Computed values

With r²SCAN, we obtain for Ni2RhPtGe2 (P4mm) an energy above the convex hull of 0.0 meV atom⁻¹, a cohesive energy of 5.11 eV per atom, a DOS(EF) of 0.40 per eV per atom, a band-structure Sommerfeld coefficient γ_band of 5.64 mJ/(mol K²), a ρ of 11.72 g/cm³ and a spin-orbit-corrected formation energy per atom of -0.394 eV per atom.
Calculations on Fe3Sn (P63/mmc) (+1% uniaxial strain along [1-100], other dimensions held) with PBEsol+DMFT yield an electronic specific heat coefficient of 150.40 mJ/(mol K²).
With PBEsol+DMFT, we obtain for the (110) surface plane of Co5Pt4 (I4/mmm, #139) (11.1 Å film) an electronic specific heat coefficient of 236.34 mJ/(mol K²).
With PBEsol+DMFT, we obtain for ReMoB2 (I-4m2, #119) (1 + 1 superlattice) an electronic specific heat coefficient of 4.096 mJ/(mol K²).
With r²SCAN, we obtain for MnRhIr6 (P4/mmm) an energy above the convex hull of 30 meV atom⁻¹, a cohesive energy of 6.54 eV per atom, a DOS(EF) of 1.00 per eV per atom, a band-structure Sommerfeld coefficient γ_band of 18.80 mJ/(mol K²), a ρ of 19.43 g/cm³ and a spin-orbit-corrected formation energy per atom of -0.123 eV per atom.
Calculations on Cu7As (Fm-3m, #225) with r²SCAN yield an energy above the convex hull of 52 meV atom⁻¹, a cohesive energy of 3.72 eV per atom, a DOS(EF) of 0.27 per eV per atom, a band-structure Sommerfeld coefficient γ_band of 5.20 mJ/(mol K²) and a ρ of 8.91 g/cm³. In the lab, Cu7As (algodonite, orthorhombic) shows a density of 8.6 g/cm³.
With PBEsol+DMFT, we obtain for the (110) surface plane of MoAl4 (I4/m, #87) (9.3 Å film) an electronic specific heat coefficient of 9.060 mJ/(mol K²).
Calculations on rock salt InTe with r²SCAN yield an isotropically averaged linear thermal expansion coefficient (TEC) at 300 K of 23.55 ×10⁻⁶ K⁻¹, an average Grüneisen parameter at 300 K of 2.379, a molar heat capacity at constant pressure and 300 K of 52.32 J/(mol K) and a S(298.15 K) of 100.68 J/(mol K). Experimentally, InTe (I4/mcm) has a heat capacity of 50.68 J/(mol K) (298.15 K, adiabatic calorimetry) and a standard entropy of 105.7 J/(mol K) (298 K).
With r²SCAN+rVV10, we obtain for Bi2TeSe2 (R3m, #160) a vibrational entropy S_vib at T = 50 K of 48.5 J/(mol K), a vibrational entropy S_vib at T = 100 K of 111.0 J/(mol K), a vibrational entropy S_vib at T = 200 K of 190.0 J/(mol K), a vibrational entropy S_vib at T = 298 K of 238.0 J/(mol K), a vibrational entropy S_vib at T = 600 K of 324.5 J/(mol K) and a vibrational entropy S_vib at T = 1000 K of 388.0 J/(mol K).
With r²SCAN, we obtain for Be2Sn2AsP3 (C2) a CV,m at 50 K of 34.4 J/(mol K), a CV,m at 100 K of 79.2 J/(mol K), a CV,m at 200 K of 138.4 J/(mol K), a CV,m at 298 K of 165.6 J/(mol K), a CV,m at 600 K of 189.6 J/(mol K) and a CV,m at 1000 K of 196.0 J/(mol K).
Calculations on Y2CrRuO7 (Imma) with r²SCAN+U yield an energy above the convex hull of 0.0 meV atom⁻¹, a DOS(EF) of 0.16 per eV per atom, a band-structure Sommerfeld coefficient γ_band of 4.3 mJ/(mol K²) and a ρ of 5.73 g/cm³.
With r²SCAN, we obtain for Hf5TiC5 (C2/m, #12) an energy above the convex hull of 94 meV atom⁻¹, a cohesive energy of 7.72 eV per atom, a DOS(EF) of 0.29 per eV per atom, a band-structure Sommerfeld coefficient γ_band of 7.5 mJ/(mol K²), a ρ of 11.46 g/cm³ and a spin-orbit-corrected formation energy per atom of -0.939 eV per atom.
With r²SCAN, we obtain for CaNiAl2 (Cmcm) an energy above the convex hull of 0.0 meV atom⁻¹, a cohesive energy of 3.98 eV per atom, a DOS(EF) of 0.45 per eV per atom, a band-structure Sommerfeld coefficient γ_band of 4.28 mJ/(mol K²) and a ρ of 3.40 g/cm³.
With first-order quasi-harmonic phonons in HSE06 (with r²SCAN's k-mesh correction), we obtain for Si3PON5 (Pc) a HSE06 bulk modulus (Reuss average) at 300 K of 145.2 GPa, a mean αL (HSE06, 300–1000 K) of 2.0 ×10⁻⁶ K⁻¹, a mean linear thermal expansivity αV/3 at 300 K from HSE06 of 0.6 ×10⁻⁶ K⁻¹, a thermodynamic Grüneisen parameter at 300 K calculated with the HSE06 hybrid functional of 0.13, a heat capacity at constant pressure at 300 K by HSE06 of 134 J/(mol K) and a HSE06-calculated thermal pressure slope αV·KT at 300 K of 0.26 MPa/K.
With r²SCAN, harmonic, at constant volume, we obtain for HfTi2O (Cmmm, #65) a r²SCAN-calculated harmonic lattice heat capacity Cv at 298 K of 85.2 J/(mol K).
With r²SCAN+rVV10, we obtain for amorphous C67Si33 at 2.208 g/cm³ (remark: a learned potential made the glass) a vibrational entropy at 300 K of 1.27 k_B per atom and a zero-point energy (ZPE) of 117 meV atom⁻¹.
Calculations on La2Pd3GaSn4 (P-4m2, #115) with r²SCAN yield an energy above the convex hull of 26 meV atom⁻¹, a cohesive energy of 4.39 eV per atom, a DOS(EF) of 0.38 per eV per atom, a band-structure Sommerfeld coefficient γ_band of 8.9 mJ/(mol K²), a ρ of 8.26 g/cm³ and a spin-orbit-corrected formation energy per atom of -0.786 eV per atom.
With r²SCAN, we obtain for Pd8Si2As (C2/m, #12) an energy above the convex hull of 7 meV atom⁻¹, a cohesive energy of 4.64 eV per atom, a DOS(EF) of 0.35 per eV per atom, a band-structure Sommerfeld coefficient γ_band of 8.9 mJ/(mol K²) and a ρ of 10.07 g/cm³.
Calculations on CsYZnSe3 (Cmcm, #63) with r²SCAN+rVV10 yield a CV,m at 50 K of 64.8 J/(mol K), a CV,m at 100 K of 112.2 J/(mol K), a CV,m at 200 K of 138.0 J/(mol K), a CV,m at 298 K of 144.0 J/(mol K), a CV,m at 600 K of 148.2 J/(mol K) and a CV,m at 1000 K of 149.4 J/(mol K).
With PET-OMAD-S (machine-learned potential), we obtain for Sr2Sn (Fm-3m) a lowest q = 0 optical phonon frequency ν_opt (minus sign if imaginary) of 104.8 cm^-1, an isotropically averaged linear thermal expansion coefficient (TEC) at 300 K of 2.418 ×10⁻⁶ K⁻¹, an average Grüneisen parameter at 300 K of 0.176, a molar heat capacity at constant pressure and 300 K of 73.71 J/(mol K) and a S(298.15 K) of 146.43 J/(mol K).
With r²SCAN+rVV10, we obtain for KMnBi (P4/nmm, #129) a vibrational entropy S_vib at T = 50 K of 22.5 J/(mol K), a vibrational entropy S_vib at T = 100 K of 56.7 J/(mol K), a vibrational entropy S_vib at T = 200 K of 102.6 J/(mol K), a vibrational entropy S_vib at T = 298 K of 131.4 J/(mol K), a vibrational entropy S_vib at T = 600 K of 183.0 J/(mol K) and a vibrational entropy S_vib at T = 1000 K of 221.1 J/(mol K).
Calculations on antiperovskite Tb3AlC with r²SCAN yield an energy above the convex hull of 0.0 meV atom⁻¹, a DOS(EF) of 0.15 per eV per atom, a band-structure Sommerfeld coefficient γ_band of 1.75 mJ/(mol K²) and a ρ of 7.26 g/cm³.
Calculations on CuScOSe (P4/nmm) with r²SCAN yield a vibrational entropy S_vib at T = 50 K of 13.6 J/(mol K), a vibrational entropy S_vib at T = 100 K of 41.2 J/(mol K), a vibrational entropy S_vib at T = 200 K of 86.4 J/(mol K), a vibrational entropy S_vib at T = 298 K of 119.6 J/(mol K), a vibrational entropy S_vib at T = 600 K of 184.4 J/(mol K) and a vibrational entropy S_vib at T = 1000 K of 234.0 J/(mol K).
With r²SCAN, we obtain for Ba2Mg3In4 (Cmce, #64) an energy above the convex hull of 99 meV atom⁻¹, a cohesive energy of 2.45 eV per atom, a DOS(EF) of 0.52 per eV per atom, a band-structure Sommerfeld coefficient γ_band of 11.07 mJ/(mol K²) and a ρ of 5.01 g/cm³.
With r²SCAN, we obtain for Pr6Fe13As (I4/mcm, #140) an energy above the convex hull of 42 meV atom⁻¹, a DOS(EF) of 0.70 per eV per atom, a band-structure Sommerfeld coefficient γ_band of 32.8 mJ/(mol K²), a ρ of 7.16 g/cm³ and a total mag. moment w/o 4f contribution of 0.00 μB per formula unit.
Calculations on Pt2Bi (C2/m, #12) with r²SCAN yield an energy above the convex hull of 60 meV atom⁻¹, a cohesive energy of 4.67 eV per atom, a DOS(EF) of 0.52 per eV per atom, a band-structure Sommerfeld coefficient γ_band of 3.66 mJ/(mol K²), a ρ of 15.82 g/cm³ and a spin-orbit-corrected formation energy per atom of -0.032 eV per atom.
Calculations on MgVSi2O6 (C2/c, #15) with r²SCAN+U yield a CV,m at 50 K of 13 J/(mol K), a CV,m at 100 K of 52 J/(mol K), a CV,m at 200 K of 121 J/(mol K), a CV,m at 298 K of 163 J/(mol K), a CV,m at 600 K of 217 J/(mol K) and a CV,m at 1000 K of 236 J/(mol K).
With PBEsol+DMFT, we obtain for PdRhAl4 (P4/mmm) (1 + 1 superlattice) an electronic specific heat coefficient of 6.108 mJ/(mol K²).
With r²SCAN, we obtain for CaLa4Y (P4/mmm, #123) an energy above the convex hull of 25 meV atom⁻¹, a cohesive energy of 3.63 eV per atom, a DOS(EF) of 1.08 per eV per atom, a band-structure Sommerfeld coefficient γ_band of 15.36 mJ/(mol K²) and a ρ of 4.96 g/cm³.
Calculations on TaAlGe (Fdd2, #43) with r²SCAN yield an energy above the convex hull of 17 meV atom⁻¹, a cohesive energy of 5.44 eV per atom, a DOS(EF) of 0.28 per eV per atom, a band-structure Sommerfeld coefficient γ_band of 1.98 mJ/(mol K²), a ρ of 9.68 g/cm³ and a spin-orbit-corrected formation energy per atom of -0.297 eV per atom.
With PET-OMAD-S (machine-learned potential), we obtain for NaLi3H4 (Pm-3m) (remark: doubtful) an isotropically averaged linear thermal expansion coefficient (TEC) at 300 K of -6.608 ×10⁻⁶ K⁻¹, an average Grüneisen parameter at 300 K of -0.243, a molar heat capacity at constant pressure and 300 K of 134.24 J/(mol K) and a S(298.15 K) of 122.72 J/(mol K).
Calculations on Ti8N3O2 (C2/m, #12) with PBEsol+DMFT yield an electronic specific heat coefficient of 21.52 mJ/(mol K²).